DFT results

C6H13O3P (P21/m) was studied in r2SCAN+rVV10, where its c-axis hole mass m_h,c equals 1.6 mₑ and its b-axis hole effective mass equals 8.9 mₑ. Within HSE06 hybrid DFT, Cu4ZrTe4 (I-42m, No. 121) is found to have a computed electronic band gap of 1.94 eV. CaGeTe2 (Pm) was studied in r2SCAN and r2SCAN+rVV10 (remark: signs depend on the cell's orientation), where its Pockels coefficient r42 equals 2.75 pm/V, its Pockels coefficient r23 equals -1.38 pm/V, its Pockels coefficient r53 equals -0.65 pm/V and its Pockels coefficient r51 equals -0.32 pm/V. Within DFT-LDA, Mg4Zn3O7 (R-3m) (-2% biaxial strain in the (0001) plane) is found to have a m_e* of 0.32 mₑ. BaSrPtGa (R3m, No. 160) was studied in r2SCAN+rVV10, where its single-layer total magnetization equals 0.51 μB per formula unit, its monolayer thickness t (top to bottom atomic plane) equals 3.96 Å, its single-layer strain on separation from the parent crystal equals 1.2 %, its bulk layer spacing d equals 8.36 Å and its shortest interatomic distance between layers equals 4.92 Å. Within r2SCAN+rVV10, Rb2AuBi (Cmcm) is found to have a G of 6.0 GPa, an E of 16.1 GPa, a Poisson's ratio of 0.34, a density of 6.28 g/cm3, a K of 15.6 GPa and an A_U of 3.7. Within r2SCAN+rVV10, Sr2YAlO5 (Pbcm, No. 57) is found to have a net magnetization of 0.00 μ_B/atom. Ca2Ga2Se2S3 (P-3m1) was studied in G0W0 with spin-orbit coupling, where its computed electronic band gap equals 2.37 eV. Within r2SCAN meta-GGA, Au substituting for Al in Ti4AlN3 (P63/mmc) (25% Au) (remark: doubtful: the moment doesn't fit the electron count, so bands are partly filled on this k-mesh) is found to have a cell spin magnetic moment of 0.775 μ_B and a maximum spin magnetic moment on a single atom of 0.095 μ_B. Within r2SCAN with HSE06 band edges, Sb_Sn in Ag2MgSnS4 (P-42m, No. 111) is found to have a (+/0) level relative to the valence band maximum of 0.92 eV, a (+/0) level's depth below the conduction band minimum of 0.68 eV, a (0/-) level relative to the valence band maximum of 1.33 eV and a (0/-) level's depth below the conduction band minimum of 0.26 eV. Within r2SCAN meta-GGA, La2O2(CO3) (Cmcm, No. 63) is found to have an enthalpy of formation of -3.03 eV per atom. Within optB88-vdW, ScZrP2 (R-3m, No. 166) (+1.2% uniaxial deformation along [0001]) is found to have a density of states within about 0.2 eV of the Fermi energy of 0.406 states/eV per atom and a mean Fermi velocity ⟨v_F⟩ of 5.896 10⁵ m/s. Within SCAN, KCdCO3F (P-6m2, No. 187) is found to have an atomic volume of 13.9 Å^3/atom. In the lab, it shows a volume of 14.44 Å³/atom (293 K, diffraction). Within r2SCAN meta-GGA, Sr2SnS3F2 (Pnma) (at 300 K) is found to have a force from third-order IFCs as % of that from second-order IFCs at classical thermal displacements of 20, a percentage of the inverse lifetime of heat-carrying phonons due to four-phonon collisions of 7 and a wave-like tunneling share of κ_L in percent of 12. In2Al3NP4 (R3m) was studied in GW (G0W0 from HSE06), where its computed electronic band gap equals 0.73 eV. Within r2SCAN with HSE06 band edges, La_Ca in minrecordite CaZn(CO3)2 (under the most favorable growth conditions for the defect) is found to have a formation energy with the Fermi level at midgap of 0.79 eV.